First-principles data

At the r2SCAN+rVV10 level, orthorhombic PdK2S2 in Cmc21, no. 36 (remark: doubtful) shows a hole mass (harmonic mean over directions) of 1.554 m_e.

At the TPSS level, monoclinic BiSr2SbO4BrCl in Pm, no. 6 (pressurized to 8 GPa) shows a hole mass (harmonic mean over directions) of 1.183 m_e.

According to r2SCAN meta-GGA, rhombohedral AlGa7Sb8 in R3m, no. 160 has a hole mass (harmonic mean over directions) of 0.072 m_e.

According to GGA-PBEsol, rhombohedral Be3Mg2STe4 in R3m, no. 160 has a hole mass (harmonic mean over directions) of 0.423 m_e, a shear modulus (Hill average) of 18.60 GPa, a Young's modulus (Hill average) of 49.59 GPa, an elastic constant C11 of 71.49 GPa and an elastic constant C12 of 37.35 GPa.

According to DFT-LDA, trigonal Nb2YCs3O8 in P-3m1, no. 164 (remark: doubtful) has a hole mass (harmonic mean over directions) of 3.245 m_e.

At the r2SCAN meta-GGA level, LiBaBiI3Cl3 in P1 (remark: doubtful) shows a hole mass (harmonic mean over directions) of 0.764 m_e.

At the r2SCAN+D3(BJ) level, monoclinic C7H7NO2S4 in P21/c, no. 14 (remark: doubtful) shows a hole mass (harmonic mean over directions) of 4.587 m_e.

According to r2SCAN meta-GGA, Rb3SbF6 in R3 (remark: doubtful) has a hole mass (harmonic mean over directions) of 7.010 m_e.

According to TASK, orthorhombic Na2KP in Pmmn, no. 59 (remark: doubtful) has a hole mass (harmonic mean over directions) of 1.098 m_e.

According to r2SCAN meta-GGA, chalcopyrite copper gallium ditelluride (uniaxial [100] strain of -1.5%) has a hole mass (harmonic mean over directions) of 0.169 m_e, an energy relative to the unstrained cell of 0.936 meV/atom and a uniaxial stress, positive in tension of -0.723 GPa. In experiments on CuGaTe2 (I-42d), the hole mass is 0.65 m_e (powder, doped, 300 K, density-of-states mass from measured Seebeck and Hall data).

At the LMBJ level, rhombohedral PdBa2Se in R-3m, no. 166 (remark: doubtful) shows a hole mass (harmonic mean over directions) of 0.518 m_e.

At the r2SCAN+D3(BJ)-ATM level, monoclinic H8NC3Cl in P21/c, no. 14 (uniaxially strained by +2.4% along [010], zero transverse strain) shows a hole mass (harmonic mean over directions) of 3.124 m_e, an energy relative to the unstrained cell of 0.410 meV/atom and a uniaxial stress, positive in tension of 0.527 GPa.